Computed values

With HSE06, we obtain for CdCu₂SiSe₂Te₂ [C2, no. 5] ([001] axis strained uniaxially by -1%) a calculated band gap of 1.39 eV.

Calculations on HgBiCsCl₆ [P312, no. 149] with r²SCAN+rVV10 yield an EFG V_zz (Cl) of -9.00 ×10²¹ V/m², an electric field gradient asymmetry η at the chlorine nucleus of 0.56, an abs(C_Q) for Cl of 17.8 MHz and a frequency of the uppermost Cl NQR line of 9.35 MHz.

Calculations on ilmenite-type TiZnO₃ (+1% (0001) biaxial strain) with PBEsol (remark: doubtful) yield a directional harmonic mean hole mass ⟨1/m_h*⟩⁻¹ of 1.449 mₑ.

With r2SCAN, we obtain for a neutral N interstitial in Ir2InO6 [P-31m] (27-atom cell) a density of states N(E) averaged over approximately E_F ± 0.4 eV of 0.430 states/eV per atom, a spin polarisation of the electronic states near the Fermi level of -35.73 %, a net spin magnetization integrated over the cell of 5.962 μB and a largest atomic spin magnetic moment of 0.738 μB.

Calculations on half-Heusler YNiSb(100)/cubic Mg₃NF₃(100) with r²SCAN+rVV10 with HSE06 band edges yield a hole barrier from YNiSb into Mg₃NF₃ of 3.22 eV and an electron barrier from Mg₃NF₃ into YNiSb of -1.87 eV.

With r²SCAN+rVV10, we obtain for SrSn2Se4 [Cmcm] a N(E_F) with SOC of 0.23 per eV per atom.

Calculations on TaSc₃O₇ [C222₁, no. 20] with r2SCAN yield a B of 160 GPa.

Experiment gives C5H5CoN2S2 (P21/c) a volume of 12.05 Å³/atom (150 K, diffraction). With r²SCAN+rVV10, we obtain for C5H5CoN2S2 [P21/c] an average volume per atom of 11.6 A^3/atom.

Calculations on CrBaPO₆ [P312, no. 149] (in the unit cell of BaMoPO₆) with PBEsol yield a c44 of 34.37 GPa, a largest atomic spin magnetic moment of 1.093 μB, a VRH Poisson's ratio of 0.274, an aggregate compressional wave velocity V_P of 5.834 km s⁻¹, a transverse sound velocity v_t of the polycrystalline aggregate of 3.256 km s⁻¹ and a Debye temperature from elastic constants of 453.1 K.

Calculations on CeLiCsSe₃ [P2₁/m, no. 11] with r²SCAN+rVV10 yield a hole effective mass at 7° from the c axis of 3.5 mₑ, a hole effective mass along the b axis of 3.8 mₑ and a hole effective mass at 7° from the normal to the bc plane of 25 mₑ.

Calculations on Co₂La₄Ca₃ [C2/m, no. 12] with r2SCAN yield a theoretical density of 4.09 g/cc.

Calculations on NiScAlO4 [Imma] with r²SCAN+U yield a 44 component of the elastic stiffness tensor in Voigt notation of 108 GPa, a 55 component of the elastic stiffness tensor in Voigt notation of 102 GPa and a 66 component of the elastic stiffness tensor in Voigt notation of 88.0 GPa.

Calculations on NbNi6In [P4/mmm] with r2SCAN yield a calculated band gap of 0.00 eV.

Calculations on ordered Sn₀.₅Ge₀.₅S₂ [P2/m, no. 10] with HSE06 yield a calculated band gap of 1.59 eV.

Calculations on LaMgPt4Ga2 [R-3m] with r2SCAN yield a La 5d orbital occupancy per atom of 2.0, an occupied La 5d band center relative to the Fermi level of -2.43 eV, a La 4f orbital occupancy per atom of 0.2, an occupied La 4f band center relative to the Fermi level of -1.89 eV, a Pt 5d orbital occupancy per atom of 9.1 and an occupied Pt 5d band center relative to the Fermi level of -3.48 eV.

With r2SCAN, we obtain for NbLiF₆ [R-3, no. 148] an average volume per atom of 13.3 A^3/atom.